tetragonal ordered Cd0.5Zn0.5Se (space group P-4m2, #115) | PBE0 | calculated minimum direct band gap: 2.286 eV; vs measured: Cd0.5Zn0.5Se (alloy, F-43m): band gap 2.1 eV (experimental value quoted from Adachi's 2009 compilation)
orthorhombic LiBH4 (space group P2_12_12_1, #19) | r2SCAN | ΔHf: -0.36 eV atom⁻¹; vs measured: LiBH4 (Pnma): formation enthalpy -190.8 kJ/mol (298 K)
hexagonal SrZnSi (space group P6_3/mmc, #194) | r2SCAN+rVV10 | incompressibility: 57 GPa
alpha-CdP2 | r2SCAN | crystal density: 4.12 g cm⁻³ | E_compound − E_competing phases: -45 meV per atom | cohesive energy: 2.82 eV atom⁻¹; vs measured: density 4.19 g/cm³ (α, single crystal, directly measured density)
cubic Li7AgO4 (space group P-43m, #215), in the unit cell of NaLi7O4 | rSCAN | directional harmonic mean hole mass ⟨1/mh*⟩⁻¹: 1.811 m0
monoclinic CsCr3TeO8 (space group C2/m, #12) | r2SCAN+U | net magnetization: 0.00 Bohr magnetons per atom
tetragonal LaLiTi2O6 (space group P4/mmm, #123) | PBE (remark: doubtful) | effective mass of electrons: 0.64 m0
LiCu2Si (space group Fm-3m) | r2SCAN | r2SCAN electron-phonon resistivity at 300 K in the lowest-resistivity direction: 5.39 uOhm cm | resistivity anisotropy ρ_max/ρ_min (r2SCAN): 1 | ρph(77 K) from Ziman's formula with r2SCAN: 0.76 uOhm cm | temperature coefficient of the phonon-limited resistivity at 300 K: 0.38 % per K | τ_Drude (300 K, r2SCAN): 15.1 fs | unscreened plasma frequency ωp from the r²SCAN functional: 7.76 eV
monoclinic ordered W0.5Mo0.5Se1.5Te0.5 (space group C2/m, #12), freestanding sheet, 1L nanosheet | PBE+D3(BJ) | cleavage energy: 0.58 J/m²
tetragonal TiVC2 (space group P-4m2, #115), in the unit cell of TiSiC2 | WC | DOS within ~0.2 eV of EF: 0.467 states/eV per atom | ⟨vF⟩: 3.916 10⁵ m/s
trigonal Sb2Te3 (space group P-3m1, #164), temperature: 600, carriers: holes, doping: 19 | AMSET in r2SCAN with spin-orbit coupling | thermoelectric power from AMSET for 10¹⁹ holes/cm³ at 600 K: 248 μV K⁻¹
hexagonal Na3P | r2SCAN, averaged at 300 K | avg. mh*: 2.113 m0